In the lab, AgI (F-43m) shows a refractive index of 2.22 (sphalerite, at 589 nm). In the lab, AgI (iodyrite, P63mc) shows a size of the birefringence of 0.01 (single crystal, at 589 nm). HSE06 hybrid DFT predicts that AgI (F-43m) (remark: of the electrons alone, at long wavelengths) has a n of 2.07 and a birefringence δ of 0.000.
r2SCAN meta-GGA gives FrK2O8P2Yb (P-3m1) an electron DOS mass mde of 8.8 mₑ, an effective density of states at the conduction band edge at room temperature of 6.5e+20 cm^-3, an energy difference from the first conduction band to the next with the same spin of 4.59 eV, an E_CBM(opposite spin) − E_CBM of 4.59 eV, an effective hole mass of 11 mₑ and a DOS effective mass m*_DOS (holes) of 11 mₑ.
r2SCAN meta-GGA predicts that orthorhombic ruthenium ditelluride has a mean static relative permittivity εs of 24.1, a mean polar phonon frequency of 29 meV and an average phonon energy of 20 meV.
r2SCAN meta-GGA predicts that Mg5Pd6As (Cmmm) has a width of the hyperbolic frequency range of 0.00 eV and a mean imaginary dielectric constant ε₂ due to interband transitions at wavelengths of 800 to 2500 nm of 35.
r2SCAN meta-GGA gives Mg2Rh3Ga (P-3m1) a volume-normalised absorption cross-section of a small spherical particle in water over 400–700 nm of 21 μm²/μm³ and a volume-normalised absorption cross-section of a small spherical particle in water over 700–1350 nm of 7.6 μm²/μm³.
In experiments on undoped GaSe (P63/mmc), the band gap is 1.94 eV (photoconductivity onset). r2SCAN50 gives Be replacing Ga in beta-gallium selenide (doped with 6.25% beryllium) a calculated widest DOS gap near the Fermi level EF of 2.018 eV and a calculated electronic gap between occupied and empty levels of 0.000 eV.
r2SCAN+rVV10 with HSE06 band edges predicts that N replacing O in calcium tartrate (C2/c) (at (0.05, 0.34, 0.99), Wyckoff 8f, μi from equilibrium with the crystal's decomposition phases) has a formation energy (charge +1, Fermi level at VBM) of 0.60 eV, a formation energy (charge 0, Fermi level at VBM) of 3.24 eV and a formation energy (charge -1, Fermi level at VBM) of 5.58 eV.
a dielectric-dependent hybrid + SOC predicts that the β-Al0.25In0.25Ga1.5O3–β-In0.5Al0.5GaO3 heterointerface grown on β-Ga2O3(010) (remark: this method failed a lab check: barrier for holes) has a valence band offset Ev(β-Al0.25In0.25Ga1.5O3) − Ev(β-In0.5Al0.5GaO3) of -0.205 eV.
r2SCAN+U gives sodium manganese trichloride (R-3) an electron DOS mass mde of 15 mₑ, an effective density of states at the conduction band edge at room temperature of 1.5e+21 cm^-3, an energy difference from the first conduction band to the next with the same spin of 0.00 eV, an effective hole mass of 7.0 mₑ, a DOS effective mass m*_DOS (holes) of 9.6 mₑ and a NV (300 K) of 7.4e+20 cm^-3.
r2SCAN meta-GGA gives zinc diarsenide (001) (P21/c) (outermost layer ZnAs, subsurface ZnAs and 2 As) a shift of the outer As atoms toward the vacuum, relative to the slab midplane of -0.41 angstrom and a shift of the outer Zn atoms toward the vacuum, relative to the slab midplane of -0.94 angstrom.
r2SCAN meta-GGA predicts that TiTa3Si2 (Fmm2) (+1.5% biaxial strain in the (001) plane, other dimensions held) has a frequency of the lowest Γ-point optical mode (negative values denote imaginary frequencies) of 108.4 1/cm.
r2SCAN shifted to the HSE06 gap predicts that O24P6Ta3Te (R3) has a refractive index in the long-wavelength limit of 2.11, a high-frequency dielectric constant of 4.44, a refractive index at a wavelength of 589 nm of 1.65, a Δn(λ → ∞) of 0.228, a birefringence (λ = 589 nm) of 0.265 and a photon energy hν at the 1 per micron onset of direct absorption of 0.95 eV.
r2SCAN meta-GGA predicts that magnesium oxide (Ibam) (calculated at 300 K) has a κL along a in a single 100 nm grain of 10 W m⁻¹ K⁻¹, a b-axis lattice thermal conductivity of a single 100 nm grain of 10 W m⁻¹ K⁻¹ and a κL along c in a single 100 nm grain of 40 W m⁻¹ K⁻¹.
r2SCAN meta-GGA predicts that Ge2Y (010) (Cmcm) (outermost layer Ge, subsurface Ge) has a workfunction of 5.15 eV.
r2SCAN meta-GGA gives Ga2Ru4ScZn (P4/mmm) an unscreened Drude plasma energy of 5.07 eV, a minimum unscreened ħω_p over polarizations of 4.69 eV, a ħω of the lowest plasmon of 19.03 eV, a LSPR quality factor −ε′/ε″ (λ = 633 nm) of 0.05, a solar absorptance of an opaque sample of 41 % and a luminous transmittance T_lum for a 10 nm thin film of 37 %.
r2SCAN+rVV10 predicts that AsCeCl2Cs2S3 (Pnma) has an occupation n_5p per Cs atom of 6.0, an occupied Cs 5p band center relative to the valence band maximum of -8.74 eV, an occupation n_5d per Ce atom of 1.6, an occupation n_4f per Ce atom of 1.2, an occupied Ce 4f band center relative to the valence band maximum of -0.27 eV and an occupation n_4s per As atom of 1.7.
r2SCAN with HSE06 band edges predicts that Al replacing Hf in CuHfScSe4 (Imma) has a trap level Et − Ev (0/-) of 0.01 eV and a trap depth Ec − Et (0/-) of 0.58 eV.
When Na2S2O6·2H2O (Pnma) is measured, the density is 2.189 g/cm³. r2SCAN meta-GGA predicts that Na2S2O6·2H2O (Pnma) has a formation energy relative to the convex hull of 29 meV/atom, a cohesive energy of 3.97 eV/atom and a ρ_calc of 2.22 g cm⁻³.
As measured, unstrained ZrGeO4 (I41/a) has a highest zone-centre phonon of 802 cm⁻¹ (powder, Raman spectroscopy). GGA-PBEsol predicts that zirconium germanate (I41/amd) (+0.5% equibiaxial strain in (001)) (remark: without LO-TO splitting) has a highest phonon wavenumber at q = 0 (without LO–TO splitting) of 874 1/cm.
r2SCAN+U gives CoO5PdSr2 (Cmc21) a conduction-band effective mass of 1.30 mₑ.
GGA-PBEsol gives PtZnF4 (I-4) (on the lattice of PdZnF4) a mean NN distance of 1.924 angstrom and an average of the 4 shortest interatomic distances from the Pt site of 1.977 angstrom.
r2SCAN+rVV10 predicts that C13H15FN2O3 (P-1) has a heat of formation of -0.23 eV/atom.
r2SCAN meta-GGA predicts that filled skutterudite CeRu4Sb12 has a Ru–Sb nearest-neighbor distance of 2.63 angstrom and a Ce–Sb nearest-neighbor distance of 3.50 angstrom.
HSE06 + SOC gives free carriers (electrons) in filled skutterudite P12Ru4Th a Seebeck coefficient at 900 K and a carrier concentration of 1e+18 cm⁻³ of 85 μV K⁻¹, a Seebeck coefficient at 900 K and a carrier concentration of 1e+19 cm⁻³ of 4 μV K⁻¹, a Seebeck coefficient at 900 K and a carrier concentration of 1e+20 cm⁻³ of -344 μV K⁻¹ and a Seebeck coefficient at 900 K and a carrier concentration of 1e+21 cm⁻³ of -206 μV K⁻¹.
r2SCAN+rVV10 predicts that AgK4S8U3 (R-3m) has a N(EF) of 0.24 per eV per atom.
GGA-PBEsol gives BaS3Si (C2/m) (remark: without LO-TO splitting) a highest phonon wavenumber at q = 0 (without LO–TO splitting) of 580 1/cm.
GW (G₀W₀@r2SCAN) gives Ge5Se3Sn2Te4 (Cm) (+1% equibiaxial strain in (100)) (remark: doubtful: the gap is so narrow that the bands may be crossed or inverted) a calculated direct gap Eg,dir of 0.104 eV.
GGA-PBEsol predicts that a film, in (100) orientation, of Ag4AuIn (ca. 13 Å thick, in the ordered crystal's own setting) has a workfunction of 4.31 eV.
r2SCAN+rVV10 gives PdSe2Tl2 (110) (Pbam) (outermost layer Tl, subsurface Se) an E_surf of 0.47 J m-2.
r2SCAN+rVV10 gives Cu8K3S4Te2 (C2/m) a modulus of rigidity of 23 GPa and an E of 59 GPa.
Experiment gives Zr3N4 (amorphous) a static permittivity of 36 (film, grown by atomic layer deposition). r2SCAN meta-GGA predicts that orthorhombic zirconium(IV) nitride has a static dielectric constant κ of 57.0.
r2SCAN meta-GGA predicts that Pt5AgP (P4/mmm) has an average volume of platinum atoms by Bader partitioning of 16.9 Å^3, an average volume of silver atoms by Bader partitioning of 13.7 Å^3 and an average volume of phosphorus atoms by Bader partitioning of 10.5 Å^3.